crystal & space group & case & method & remark & result & lab value \\
\hline
Ti2ReGa2 & P4/mbm & - & PET-OMat-S (machine-learned potential) & - & elastic constant C11 105.1 GPa; elastic constant C12 329.5 GPa; elastic constant C13 99.14 GPa; elastic constant C33 230.2 GPa; elastic constant C44 117.0 GPa & - \\
SrFe4O8 & P-1 & - & r2SCAN+U & - & elastic constant (C24) 0.5 GPa; elastic constant (C25) 1.7 GPa; elastic constant (C26) -4.5 GPa; elastic constant (C34) -3.5 GPa; elastic constant (C35) 1.6 GPa; elastic constant (C36) -1.1 GPa & - \\
monoclinic Na2ThTe3 & C2/m, No. 12 & - & r2SCAN+rVV10 shifted to the HSE06 gap & - & calculated onset above band gap 0.40 eV; onset of direct absorption at 10 per μm 2.90 eV; direct absorption at 589 nm 0.00 per μm; efficiency of an ideal solar cell 0.5 μm thick by direct absorption 8.5 % & - \\
SrMg5Sb4 & P-3m1 & at 300 K & r2SCAN+rVV10 & - & median free path (heat carriers) 9.4 nm; median speed (heat carriers) 1.9 km/s; median lifetime (heat carriers) 5.0 ps & - \\
monoclinic Cs3Sc2NpSe6 & C2/m, No. 12 & - & r2SCAN+rVV10 & - & formation energy -1.83 eV/atom & - \\
Tb2O3 & Ia-3 & - & r²SCAN & - & field gradient Vzz (O) 1.38 ×10²¹ V/m²; field gradient's asymmetry (O) 0.61; quadrupole coupling size (O) 0.856 MHz; highest NQR line (O) 0.242 MHz & - \\
Fe2Al & P-3m1 & - & r²SCAN & - & site moments (Fe) 2.55 μB; site moments (Al) -0.09 μB & - \\
trigonal NiS2O6F2 & P-3, No. 147 & absolute temperature 300 K & r2SCAN+U+rVV10 & - & cubic forces at classical thermal displacements percent of harmonic 12 & - \\
Sc6AsP5 & C2/m & - & r²SCAN & - & formation energy -1.67 eV/atom & - \\
cubic SrAg5 & F-43m, No. 216 & at 1.5 GPa & LDA & - & lowest optical phonon at the zone centre (negative if imaginary) 56.74 cm⁻¹ & - \\
hexagonal FeGe & P6/mmm, No. 191 & - & MACE-MPA-0 (machine-learned potential) & without LO-TO splitting & highest zone-center phonon frequency 324 cm-1 & FeGe (cubic B20, P213): highest zone-centre phonon = 290 cm⁻¹ (single crystal, far-infrared reflectivity) \\
CaAg2O4 & I41/a & Ni on Ca's site & r2SCAN with HSE06 band edges & - & emission width at 300 K (electron capture at charge +1) 0.36 eV & - \\
PrB4 & P4/mbm & - & r²SCAN & - & bulk modulus 178 GPa & - \\
orthorhombic La2GaAl5 & Amm2, No. 38 & - & HSE & - & formation energy -0.56 eV/atom & - \\
film of TaN(10-11) [P-62m] on orthorhombic Ba3GeO(010) & - & - & r2SCAN+rVV10 & - & shortest distance across 1.87 Å; interface dipole 2.04 eV & - \\
rhombohedral Ca6N2Te3 & R-3c, No. 167 & - & r2SCAN+rVV10 & - & highest phonon frequency 526 cm-1; highest longitudinal phonon frequency at gamma 526 cm-1; mean phonon frequency 197 cm-1; Debye temperature of the mean phonon frequency 378 K; widest phonon gap 15 cm-1; zero point energy 36.7 meV/atom & - \\
BaTi2O5 & Pmmn & - & BEEF-vdW & - & calculated smallest direct gap 3.112 eV & - \\
RbPTeO5 & P-1 & - & r²SCAN & - & electrons per atom (filled shells, Rb 4p) 6.0; band centre from the valence band top (filled shells, Rb 4p) -8.36 eV; electrons per atom (filled shells, P 3p) 1.1; band centre from the valence band top (filled shells, P 3p) -4.96 eV; electrons per atom (filled shells, Te 5s) 1.5; band centre from the valence band top (filled shells, Te 5s) -8.20 eV & - \\
Ca2NiPtO6 & C2/m & (20-1) surface, ending in half a plane of Ni over 2 O, from the bulk band edges & HSE & - & surface electron affinity 4.44 eV & - \\
cubic Si & Ia-3, No. 206 & - & r2SCAN with spin–orbit coupling & The undoped crystal's own electrons and holes change the coefficient by 10 μV/K or more up to 10²⁰ per cm³ at 300 K, up to 10²⁰ at 600 K and up to 10²⁰ at 900 K, and the second set's often at heavier doping and lower temperature too. Those values, of which some even have their sign reversed, hang on the overlap, and on giving electrons and holes the same relaxation time. r2SCAN can close a real gap. HSE06 gives these bands no gap & undoped conductivity over relaxation time (300 K) 7.0 ×10¹⁸ per Ω m s; undoped conductivity over relaxation time (600 K) 10 ×10¹⁸ per Ω m s; undoped conductivity over relaxation time (900 K) 15 ×10¹⁸ per Ω m s & - \\
spinel MgIn2S4 & - & Mg vacancy & r2SCAN with HSE06 band edges & further charges may be stable & transition level above valence band (+4/+2) 0.81 eV; transition level below conduction band (+4/+2) 1.94 eV; transition level above valence band (+2/-2) 1.14 eV; transition level below conduction band (+2/-2) 1.61 eV & - \\
orthorhombic Sc6MgPt5 & Immm, No. 71 & - & r²SCAN & - & width of hyperbolic range 0.00 eV; mean interband ε2 from 800 to 2500 nm 43 & - \\
rhombohedral Y2Co3Si & R-3m, No. 166 & - & r²SCAN & - & mean spins with what they induce (Co) 0.91 μB & - \\
tetragonal Li2TlAlO4 & I-42m, No. 121 & - & r2SCAN with spin–orbit coupling & - & r2SCAN gap with the coupling 1.97 eV & - \\